Task: estimate the r2SCAN result for Pd5Mn (Amm2) (-0.75% uniaxial strain along [100]).
Answer: atomic volume 14.9 Å³ per atom

Experiment gives MoO3 (Pnma) a volume of 12.69 Å³/atom (diffraction).
Q: What does r2SCAN give for MoO3 (P212121)?
A: The atomic volume is 17.1 Å³ per atom.

Task: estimate the MACE-MPA-0 (machine-learned potential) result for VNbTi2O8 (P2/m).
Answer: atomic volume 11.3 Å³ per atom

Task: estimate the r2SCAN+rVV10 result for Cd4Te2SeS (I-42m).
Answer: atomic volume 30.4 Å³ per atom

Q: What does r2SCAN give for SbAsTe3 (P21/m)?
A: The atomic volume is 32.8 Å³ per atom.

Q: What does rVV10 give for Ir4S3OCl4 (P3m1)?
A: The atomic volume is 19.1 Å³ per atom.

Task: estimate the r2SCAN+rVV10 result for NiPSe3 (C2/m) (+2.4% biaxial strain in the (001) plane) (remark: not the ground state).
Answer: atomic volume 22.4 Å³ per atom

Task: estimate the r2SCAN+rVV10 result for AcY2Tl3Se6 (C2/m).
Answer: atomic volume 30.3 Å³ per atom